DFT results

Task: estimate the r2SCAN+rVV10 result for Sr5P4 in Cmce (at 300 K).
Answer: lattice contribution to the thermal conductivity parallel to a 2.1 W/(m K), phonon thermal conductivity along b 2.0 W/(m K) and κ_L along c 2.4 W/(m K)

Q: What does r²SCAN give for Ba2SiO2S2 in P21/m (at 300 kelvin)?
A: The lattice contribution to the thermal conductivity parallel to a is 1.8 W/(m K), the phonon thermal conductivity along b is 3.2 W/(m K) and the κ_L along c is 1.7 W/(m K).

Q: What does r²SCAN give for zinc carbonate (ZnCO3) in Pnma (at 300 kelvin)?
A: The lattice contribution to the thermal conductivity parallel to a is 3.3 W/(m K), the phonon thermal conductivity along b is 3.1 W/(m K) and the κ_L along c is 3.2 W/(m K).
When ZnCO3 (R-3c) is measured, the thermal conductivity is 3.43 W/(m K) (polycrystal, 97% dense, 308 K, steady state).

Task: estimate the r2SCAN+rVV10 result for KPrS2 in R-3m (at 600 kelvin).
Answer: lattice thermal conductivity (k_L) 2.1 W/(m K), lattice thermal conductivity κ_pure of isotopically pure material 2.1 W/(m K), lattice thermal conductivity including grain-boundary scattering (100 nm grains) 1.7 W/(m K), lattice thermal diffusivity 1.4 mm²/s, C_V per unit volume 1.46 MJ/(m³ K) and heat-capacity-weighted anharmonic linewidth-to-frequency ratio in percent 3.6

Q: What does r²SCAN give for V3Sn in Pm-3n (at 300 K)?
A: The lattice thermal conductivity (k_L) is 24 W/(m K), the lattice thermal conductivity κ_pure of isotopically pure material is 25 W/(m K), the lattice thermal conductivity including grain-boundary scattering (100 nm grains) is 13 W/(m K), the lattice thermal diffusivity is 9.9 mm²/s, the C_V per unit volume is 2.42 MJ/(m³ K) and the heat-capacity-weighted anharmonic linewidth-to-frequency ratio in percent is 0.29.

Q: What does r²SCAN give for ZnGa2SiAs4 in I-42m (at 600 kelvin)?
A: The lattice thermal conductivity (k_L) is 11 W/(m K), the lattice thermal conductivity κ_pure of isotopically pure material is 11 W/(m K), the lattice thermal conductivity including grain-boundary scattering (100 nm grains) is 5.5 W/(m K), the lattice thermal diffusivity is 6.1 mm²/s, the C_V per unit volume is 1.83 MJ/(m³ K) and the heat-capacity-weighted anharmonic linewidth-to-frequency ratio in percent is 1.1.

Task: estimate the r²SCAN result for SrAl2GeO6 in C2/c (at 300 kelvin).
Answer: lattice contribution to the thermal conductivity parallel to a 2.6 W/(m K), phonon thermal conductivity along b 2.0 W/(m K) and κ_L along c 3.5 W/(m K)

Task: estimate the r2SCAN+rVV10 result for orthorhombic gallium(III) selenide in Imm2 (at 600 kelvin).
Answer: lattice thermal conductivity (k_L) 3.2 W/(m K), lattice thermal conductivity κ_pure of isotopically pure material 3.2 W/(m K), lattice thermal conductivity including grain-boundary scattering (100 nm grains) 2.4 W/(m K), lattice thermal diffusivity 1.9 mm²/s, C_V per unit volume 1.65 MJ/(m³ K) and heat-capacity-weighted anharmonic linewidth-to-frequency ratio in percent 2.4

Task: estimate the r2SCAN+rVV10 result for potassium calcium bromide (KCaBr3) in Pnma (at 300 kelvin).
Answer: lattice contribution to the thermal conductivity parallel to a 0.70 W/(m K), phonon thermal conductivity along b 0.71 W/(m K) and κ_L along c 0.55 W/(m K)

Q: What does r²SCAN give for CdSb-type zinc monoarsenide (at 300 kelvin)?
A: The lattice contribution to the thermal conductivity parallel to a is 2.9 W/(m K), the phonon thermal conductivity along b is 3.5 W/(m K) and the κ_L along c is 3.5 W/(m K).
In experiments on it, the thermal conductivity is 2 W/(m K) (295 K, total conductivity measured at 2-400 K).

Task: estimate the r2SCAN+rVV10 result for Bi3GaS6 in Cmc21 (at 300 kelvin).
Answer: lattice thermal conductivity (k_L) 0.63 W/(m K), lattice thermal conductivity κ_pure of isotopically pure material 0.63 W/(m K), lattice thermal conductivity including grain-boundary scattering (100 nm grains) 0.58 W/(m K), lattice thermal diffusivity 0.40 mm²/s, C_V per unit volume 1.58 MJ/(m³ K) and heat-capacity-weighted anharmonic linewidth-to-frequency ratio in percent 6.4

Task: estimate the r2SCAN+rVV10 result for K3ScP2 in Ibam (at 300 K).
Answer: lattice contribution to the thermal conductivity parallel to a 1.1 W/(m K), phonon thermal conductivity along b 1.3 W/(m K) and κ_L along c 1.9 W/(m K)

Q: What does r²SCAN give for rh-indium oxide (at 600 kelvin)?
A: The lattice thermal conductivity (k_L) is 7.2 W/(m K), the lattice thermal conductivity κ_pure of isotopically pure material is 7.2 W/(m K), the lattice thermal conductivity including grain-boundary scattering (100 nm grains) is 4.6 W/(m K), the lattice thermal diffusivity is 2.3 mm²/s, the C_V per unit volume is 3.05 MJ/(m³ K) and the heat-capacity-weighted anharmonic linewidth-to-frequency ratio in percent is 4.1.

Q: What does r²SCAN give for Zr2TiNi4Sb4 in I-42m (at 600 kelvin)?
A: The lattice contribution to the thermal conductivity parallel to a is 4.1 W/(m K), the phonon thermal conductivity along b is 4.1 W/(m K) and the κ_L along c is 3.8 W/(m K).

Task: estimate the r²SCAN result for monoclinic GaAlO3 in C2/m (at 300 kelvin).
Answer: lattice contribution to the thermal conductivity parallel to a 19 W/(m K), phonon thermal conductivity along b 37 W/(m K) and κ_L along c 22 W/(m K)

Q: What does r2SCAN+rVV10 give for In2TeS2 in I41md (at 600 kelvin)?
A: The lattice thermal conductivity (k_L) is 0.81 W/(m K), the lattice thermal conductivity κ_pure of isotopically pure material is 0.81 W/(m K), the lattice thermal conductivity including grain-boundary scattering (100 nm grains) is 0.61 W/(m K), the lattice thermal diffusivity is 0.62 mm²/s, the C_V per unit volume is 1.31 MJ/(m³ K) and the heat-capacity-weighted anharmonic linewidth-to-frequency ratio in percent is 4.9.